| Element | First ionisation energy (eV) |
|---|---|
| iridium | 8.97 |
| platinum | 8.96 |
| gold | 9.23 |
| mercury | 10.44 |